DFT results

1. half-Heusler AgMgSb: PET-OMAD-S (machine-learned potential) volume 22.6 Å³/atom; vs observed: AgMgSb (I-4c2): volume 22.27 Å³/atom (diffraction)
2. anatase (TiO2): WC volume 11.3 Å³/atom; vs observed: volume 11.37 Å³/atom (298 K, diffraction)
3. ReB2 (rhenium boride) [R-3m]: rev-vdW-DF2 density of states within about 0.2 eV of the Fermi level 0.276 states/eV per atom
4. Li5Lu3V2O10 (lithium lutetium vanadium oxide) [P-1]: r²SCAN+U+rVV10 net magnetic moment 0.00 μB/atom